VTaGe [P3m1] by rev-vdW-DF2 (remark: doubtful: it includes the strain energy of another functional's geometry) -> formation energy 0.13 eV/atom
graphite (carbon) [P6_3/mmc], free-standing 2D crystal, number of layers: 2 by DFT-LDA -> cleavage energy 0.15 J/m2
AgTi [P-3m1] by r2SCAN meta-GGA -> formation energy 0.06 eV/atom; vs measured: AgTi (P4/nmm): formation enthalpy = -3.199 kJ/mol (powder, direct synthesis calorimetry)
BAlP2 [P-4m2] by GGA-PBEsol -> hole mass (harmonic mean over directions) 0.345 m_e
ditin trioxide (Sn2O3) [Pmn2_1] by r2SCAN+rVV10 -> lowest optical vibration 67 cm⁻¹, highest vibration at Γ, with the longitudinal shift 757 cm⁻¹, total width of the hyperbolic ranges 398 cm⁻¹
ReTl2F6 [Fm-3m] by r2SCAN+rVV10 -> net magnetic moment 0.00 μB/atom
ordered In0.5Ga0.5P [P3m1], uniaxial [0001] strain of +3.6% by GGA-PBEsol -> mean transverse strain -0.704 %
Hf2CsN3 [P-3m1] by r2SCAN meta-GGA -> share of the equilibrium shape on its main form of face 65 %, elongation of the equilibrium shape 1, sphericity of the equilibrium shape 0.57
ZrPtS2Se2, sheet, +1.6% biaxial strain in its plane by HSE06@PBE (remark: doubtful) -> electron affinity 5.05 eV
Mg2PBr [P3m1] by r2SCAN+rVV10 -> net magnetic moment 0.00 μB/atom
titanium(IV) oxide (TiO2), free-standing 2D crystal by r2SCAN meta-GGA -> calculated smallest direct gap 3.358 eV
zinc-blende gallium monophosphide [F-43m] by GGA-PBE -> hole mass (harmonic mean over directions) 0.190 m_e; vs measured: hole mass = 0.6 m_e (weighted average)
NaKO [C2/c] by HSE06 hybrid DFT -> calculated band gap 2.87 eV
PdZrSb [Pnma] by r2SCAN+rVV10 -> density 9.07 g/cm³, energy above competing phases 7 meV/atom, cohesive energy 5.23 eV/atom, states at Fermi level 0.40 per eV per atom
L10 CuNi by r2SCAN meta-GGA -> mean Fermi velocity 3.218 10⁵ m/s
Cd2CuMg3Sr3 [P-62m] by a learned potential, at 300 K with vibrations, on a structure that the potential relaxed and DFT didn't -> volume at 300 K with vibrations by a learned potential 29.34 Å³ per atom
Ni6Mg2BH [P4/mmm] by r2SCAN meta-GGA -> volume 10.3 Å³/atom
Li2CuN [Pna21] by r2SCAN meta-GGA -> net magnetic moment 0.00 μB/atom
cubic cadmium monosulfide [F-43m] by HSE06 hybrid DFT -> calculated band gap 1.87 eV; vs measured: band gap = 2.4 eV (zincblende, 300 K, direct)
In2TlNaSe4 [P-6m2] by r2SCAN+rVV10 -> formation energy -0.82 eV/atom
Bi2OS2 [P4/nmm], free-standing 2D crystal, number of layers: 2 by PBE+D3 -> cleavage energy 0.68 J/m2
La4Te3 [I-43d] by r2SCAN+rVV10 -> density 7.06 g/cm³, energy above competing phases 31 meV/atom, cohesive energy 5.04 eV/atom, states at Fermi level 0.33 per eV per atom
AlBiO4 [I4_1md] by r2SCAN meta-GGA -> volume 11.2 Å³/atom
Ho5O5Br3Cl2 [P4/n] by HSE06 hybrid DFT (remark: 4f levels left out) -> calculated band gap 5.91 eV
Cu3BaO4 [Cmmm] by HSE06 hybrid DFT -> calculated band gap 2.70 eV
PtPdLu2 [Fm-3m] by r2SCAN meta-GGA -> width of the hyperbolic range of photon energy 0.00 eV, chroma C* 18, lightness L* 77, redness a* 7, yellowness b* 17, least plasma energy over polarisations 6.47 eV
Mg3HgS3Se [P3m1] by GGA-PBE (remark: doubtful) -> static dielectric constant 9.6
silver thioaluminate (AgAlS2) [P3m1] by r2SCAN meta-GGA -> net magnetic moment 0.00 μB/atom
TaBiRa2O6 [I4/m] by HSE06 hybrid DFT -> calculated band gap 3.81 eV
MnMgB4 [Cmmm] by GGA-PBE -> density 3.90 g/cm³, energy above competing phases -18 meV/atom, cohesive energy 5.34 eV/atom, states at Fermi level 0.22 per eV per atom
HfONH [Pnma] by r2SCAN meta-GGA -> net magnetic moment 0.00 μB/atom
B2 AlIr, under 10 GPa by GGA-PBEsol -> volume 12.9 Å³/atom